{"formula": "Pt3AuAs8", "sg": "R-3, No. 148", "xc": "r2SCAN meta-GGA", "states at Fermi level with spin-orbit coupling [per eV per atom]": 0.33}
{"formula": "monazite lanthanum phosphate", "xc": "r2SCAN meta-GGA", "bulk over shear modulus": 2.17, "longitudinal sound speed [km/s]": 6.10, "transverse sound speed [km/s]": 3.26, "mean sound speed [km/s]": 3.64, "Debye temperature [K]": 463, "minimum lattice thermal conductivity [W/(m K)]": 1.3}
{"formula": "W3B2", "sg": "P4/mbm", "case": "(100) surface", "xc": "r2SCAN meta-GGA", "work function [eV]": 4.71}
{"formula": "SrAl2Sb2", "sg": "R-3m, No. 166", "case": "at 300 K", "xc": "r2SCAN+rVV10", "cubic forces at classical thermal displacements percent of harmonic": 20, "four phonon percent of heat carrying phonons scattering": 14, "tunnelling percent of conductivity": 1}
{"formula": "amorphous Si65La35 oxynitride with 8% N", "xc": "r2SCAN meta-GGA", "remark": "a learned potential made the glass", "formation energy [eV/atom]": -3.053}
{"formula": "PtAu6Zn", "sg": "I4/mmm, No. 139", "xc": "r2SCAN meta-GGA", "permittivity at 633 nm (ε1)": -6.5, "permittivity at 633 nm (ε2)": 13}
{"formula": "orthorhombic CaZrO3", "sg": "Pnma", "xc": "r2SCAN meta-GGA", "elastic Debye temperature [K]": 636.3}
{"formula": "Ge5SeS4", "sg": "C2/m", "xc": "r2SCAN with spin–orbit coupling", "remark": "The undoped crystal's own electrons and holes change the coefficient by 10 μV/K or more up to 10¹⁸ per cm³ at 300 K, up to 10¹⁹ at 600 K and up to 10¹⁹ at 900 K, and the second set's often at heavier doping and lower temperature too. Those values hang on the gap, and on giving electrons and holes the same relaxation time. r2SCAN usually makes a gap too narrow. HSE06 gives these bands a gap of 0.14 eV", "undoped conductivity over relaxation time (300 K) [×10¹⁸ per Ω m s]": 1.1, "undoped conductivity over relaxation time (600 K) [×10¹⁸ per Ω m s]": 3.7, "undoped conductivity over relaxation time (900 K) [×10¹⁸ per Ω m s]": 7.7}
{"formula": "GeSi7", "sg": "P3m1, No. 156", "case": "-1% biaxial strain in the (10-10) plane", "xc": "DFT (PBEsol)", "energy relative to the unstrained cell [meV/atom]": 2.697, "mean in-plane stress, positive in tension [GPa]": -2.146}
{"formula": "SrFeIrAs2", "sg": "I-4m2", "xc": "r2SCAN with spin–orbit coupling", "magnetic anisotropy constant [MJ/m³]": 13.7, "magnetic anisotropy energy [meV per magnetic atom]": 8.5}
{"formula": "Mg6InBi", "sg": "P4/mmm, No. 123", "xc": "r2SCAN meta-GGA", "electrons per atom (filled shells, In 5s)": 1.7, "band centre from the Fermi level (filled shells, In 5s) [eV]": -5.70, "electrons per atom (filled shells, In 5p)": 3.7, "band centre from the Fermi level (filled shells, In 5p) [eV]": -2.49, "electrons per atom (filled shells, Bi 6s)": 1.9, "band centre from the Fermi level (filled shells, Bi 6s) [eV]": -11.48}
{"formula": "RbBeP", "sg": "P63/mmc", "xc": "r2SCAN meta-GGA", "bulk modulus [GPa]": 47}
{"formula": "SiBiP", "sg": "Cc, No. 9", "xc": "r2SCAN+rVV10", "band centre from the Fermi level (filled shells, P 3p) [eV]": -3.80}
{"formula": "Ge2MoS7", "sg": "C2, No. 5", "xc": "r2SCAN+rVV10", "magnetic moment [μB per atom]": 0.00}
{"formula": "LaAl4(101) surface", "sg": "I4/mmm, No. 139", "case": "terminated by a half layer of La over Al", "xc": "r2SCAN meta-GGA", "outer atoms move out from slab middle (La) [Å]": -0.40}
{"formula": "Ba3CaFe2O9", "sg": "P6_3/mmc, No. 194", "case": "at 300 K", "xc": "r2SCAN+U", "lattice thermal conductivity [W/(m K)]": 2.6, "isotopically pure lattice thermal conductivity [W/(m K)]": 2.7, "lattice thermal conductivity in 100 nm grains [W/(m K)]": 2.1, "lattice thermal diffusivity [mm²/s]": 1.1, "isochoric heat capacity [MJ/(m³ K)]": 2.42, "heat capacity weighted anharmonic linewidth percent of frequency": 2.0}
{"formula": "Li2SnGeSe2S2", "sg": "Cm, No. 8", "xc": "DFT (PBEsol)", "hole mass (harmonic mean over directions) [m_e]": 0.447, "shear modulus (Hill average) [GPa]": 15.48, "Young's modulus (Hill average) [GPa]": 38.90, "highest zone-centre vibration of the computed cell [cm⁻¹]": 365.1, "Poisson's ratio (Hill average)": 0.257, "longitudinal speed of sound in a polycrystal [km/s]": 3.413}
{"formula": "Ni5HfO4(BO3)2", "sg": "Pnma, No. 62", "experimental value": "volume 9.78 Å³/atom (diffraction)", "xc": "r2SCAN+U", "volume [Å³ per atom]": 9.8}
{"formula": "Hg2BeSeTe2", "sg": "Imm2, No. 44", "case": "at 3 GPa", "xc": "r2SCANh+SOC", "calculated smallest direct gap [eV]": 0.663}
{"formula": "Sn7Te10", "sg": "R-3m, No. 166", "xc": "HSE06 hybrid DFT", "calculated band gap with spin-orbit coupling [eV]": 0.00}
{"formula": "RaMg3Pb2", "sg": "C2/m, No. 12", "xc": "r2SCAN meta-GGA", "colour CIELAB (L*)": 79, "colour CIELAB (a*)": -1, "colour CIELAB (b*)": -1, "colour CIELAB (C*)": 2}
{"formula": "Yb4OCl6", "sg": "P6_3mc, No. 186", "xc": "r2SCAN shifted to the HSE06 gap with spin–orbit coupling", "calculated onset above band gap [eV]": 0.53, "onset of direct absorption at 10 per μm [eV]": 3.28, "direct absorption at 589 nm [per μm]": 0.00, "efficiency of an ideal solar cell 0.5 μm thick by direct absorption [%]": 5.3}
{"formula": "Co2Si(001)/TiN(100) interface", "xc": "r2SCAN+rVV10", "work of separation [J/m²]": 2.37, "shortest distance across [Å]": 1.89, "contact potential [eV]": 2.02}
{"formula": "In(SeO3)(OH)", "sg": "P-1, No. 2", "xc": "r2SCAN meta-GGA", "elastic constant (C11) [GPa]": 95.4, "elastic constant (C12) [GPa]": 24.5, "elastic constant (C13) [GPa]": 22.4, "elastic constant (C22) [GPa]": 65.6, "elastic constant (C23) [GPa]": 29.7, "elastic constant (C33) [GPa]": 67.4}